Simulation summary

crystal; symmetry; case; functional; result; experiment
dolomite C2CaMgO6; -; -; r2SCANh; "lattice constant a 4.798 Å; lattice constant c 15.924 Å"; a = 4.81, c = 16.01 Å (dolomite)
Bi2Ca; Cmcm; -; r2SCAN+D4; "lattice constant a 4.745 Å; lattice constant b 17.341 Å; lattice constant c 4.506 Å"; a = 4.697, b = 17.069, c = 4.613 Å (diffraction, on the paper's own axes)
PbZnSe2; -; sheet, two layers, turned 180°, Se over Se; rev-vdW-DF2; "lattice constant a 4.028 Å; mean distance to the nearest neighbour 2.585 Å; height between the outermost atoms 12.95 Å; spacing of the two layers' centres 7.989 Å"; -
ordered SrS0.25Se0.75; R-3m; -; r²SCAN; "lattice constant a 4.394 Å; lattice constant c 43.08 Å; density 4.284 g/cm³; mean distance to the nearest neighbour 3.100 Å"; -